We ran r2SCAN meta-GGA on CaAu₂Ga [R3̄m] and found that its interband ε2 (0.5 eV) is 43, its interband ε2 (0.75 eV) is 25, its interband ε2 (1 eV) is 14, its interband ε2 (1.25 eV) is 9.3, its interband ε2 (1.5 eV) is 12 and its interband ε2 (2 eV) is 5.8.
We ran DFT (PBEsol) on CsCuZrS₃ [Cmcm] and found that its volume is 23.0 Å³/atom.
We ran PET-OMat (a learned potential that was trained on PBE), at its own relaxed structure and not DFT's on FeB-type YPt and found that its formation energy is -1.26 eV/atom. In experiments on YPt (Pnma), the formation enthalpy is -208 kJ/mol, or -1.078 eV/atom (powder, direct synthesis calorimetry at 1473 K).
We ran r2SCAN with hybrid band edges on a 4H-SiC channel with a La₀.₇Y₀.₃O₁.₂₉N₀.₁₄ dielectric (remark: a learned potential made the glass) and found that its hole barrier is 0.472 eV.
When NiRh₃B₃ [R3̄] is calculated with r2SCAN meta-GGA, the permittivity at 633 nm (ε1) is 1.8 and the permittivity at 633 nm (ε2) is 16.
When WSi [P2₁3] is calculated with r2SCAN meta-GGA, the bulk modulus is 249 GPa.
When CsZnScSe₃ [Cmcm] is calculated with r2SCAN+rVV10, the electrons per atom (filled shells, Cs 5p) is 6.0, the band centre from the valence band top (filled shells, Cs 5p) is -8.21 eV, the electrons per atom (filled shells, Zn 3d) is 10, the band centre from the valence band top (filled shells, Zn 3d) is -6.60 eV, the electrons per atom (filled shells, Sc 3d) is 1.6 and the electrons per atom (filled shells, Se 4p) is 5.0.
When a film with its surfaces parallel to the (100) planes of CaMn₂NP (about 7 Å thick (on the ordered crystal's own axes), with Zn for the outermost Mn) is calculated with r2SCAN meta-GGA, the magnetic moment is 0.53 μB/atom.
When CuTaVS₄ [Imma] is calculated with r2SCAN meta-GGA, the electrons per atom (filled shells, Cu 3d) is 9.6, the band centre from the Fermi level (filled shells, Cu 3d) is -2.54 eV, the electrons per atom (filled shells, Ta 5d) is 3.6, the electrons per atom (filled shells, V 3d) is 3.7, the band centre from the Fermi level (filled shells, V 3d) is -1.72 eV and the electrons per atom (filled shells, S 3p) is 4.7.
When ErBi2O4Br [P4/mmm] is calculated with r2SCAN meta-GGA, the vibrational free energy (50 K) is 47 meV/atom, the vibrational free energy (100 K) is 43 meV/atom, the vibrational free energy (200 K) is 27 meV/atom, the vibrational free energy (298 K) is 2 meV/atom, the vibrational free energy (600 K) is -115 meV/atom and the vibrational free energy (1000 K) is -327 meV/atom.
We ran r2SCAN+rVV10 shifted to the HSE06 gap on NaTl₃In₂Cl₆ [C2/m] and found that its refractive index at long wavelengths is 2.21, its electronic permittivity is 4.88, its refractive index at 589 nm is 2.42, its birefringence at long wavelengths is 0.095, its birefringence at 589 nm is 0.245 and its onset of direct absorption at 1 per μm is 2.37 eV.
We ran r2SCAN with HSE06 band edges on the hydrogen interstitial in ZnSiAsP [I2₁2₁2₁] (in the growth that favours it most) and found that its formation energy with Fermi level at valence band top (charge +1) is 0.80 eV and its formation energy with Fermi level at valence band top (charge -1) is 2.99 eV.
When anatase-type ZrO2 [I41/amd] is calculated with r2SCAN meta-GGA, the bulk modulus is 185 GPa. In the lab, ZrO2 (phase not stated) shows a bulk modulus of 212 GPa.
We ran r2SCAN meta-GGA on La₂IrPtZn₄ [Amm2] and found that its interband ε2 (3 eV) is 16 and its interband ε2 (5 eV) is 6.7.
When interstitial H in As2Se3 [C2/m] (in the growth that favours it most) is calculated with r2SCAN+rVV10 with HSE06 band edges, the formation energy with Fermi level at valence band top (charge +1) is 0.83 eV and the formation energy with Fermi level at valence band top (charge -1) is 2.24 eV.
We ran r2SCAN meta-GGA on Cs4RbNp3O12 [Immm] and found that its energy above hull is 19 meV/atom, its cohesive energy is 5.20 eV/atom, its density is 6.82 g/cm³ and its formation energy with spin-orbit coupling is -2.695 eV/atom.
We ran r2SCAN+rVV10 and r2SCAN on zinc blende CdSe [F4̄3m] and found that its strongest infrared line is 168 cm-1, its strongest infrared line's intensity is 316 km/mol, its total infrared intensity is 316 km/mol and its highest polar longitudinal frequency is 206 cm-1. Experimentally, it has a zone-centre LO phonon of 209 cm⁻¹ (zincblende, 300 K).
When YPt2Zn2 [I4/mmm] is calculated with r2SCAN meta-GGA, the nearest neighbours (Pt–Zn) is 2.59 Å and the nearest neighbours (Y–Pt) is 3.02 Å.
When CuFe2Rh3S8 [R3m] (at 600 K) is calculated with r2SCAN meta-GGA, the lattice thermal conductivity (a) is 5.0 W/(m K), the lattice thermal conductivity (b) is 5.0 W/(m K) and the lattice thermal conductivity (c) is 3.5 W/(m K).
When Hf₂Pt₂Se₇Te [P3m1] is calculated with r2SCAN+rVV10, the lowest optical phonon at the zone centre (negative if imaginary) is 16.16 cm⁻¹.
When PaCo₂Ir [P4/mmm] is calculated with r2SCAN meta-GGA, the states at the Fermi level per eV per atom of its element (Pa 6d) is 0.17, the states at the Fermi level per eV per atom of its element (Pa 5f) is 0.24, the states at the Fermi level per eV per atom of its element (Co 3d) is 0.60 and the states at the Fermi level per eV per atom of its element (Ir 5d) is 0.24.
When C₃₀H₂₆Cu₃N₄O₁₀ [P1̄] is calculated with r2SCAN+rVV10, the bulk modulus is 11 GPa.
We ran DFT-LDA on BaZnGe [P6₃/mmc] and found that its volume is 25.8 Å³/atom. Experiment gives it a volume of 27.68 Å³/atom (diffraction).
When a nitrogen-for-sulfur substitution in RbLiHfS₃ [Cmcm] (site 8f at 0 0.38 0.54) is calculated with HSE06 hybrid DFT, the transition level above valence band (+2/+1) is 0.42 eV, the transition level below conduction band (+2/+1) is 2.09 eV, the transition level above valence band (+1/-1) is 0.92 eV and the transition level below conduction band (+1/-1) is 1.59 eV.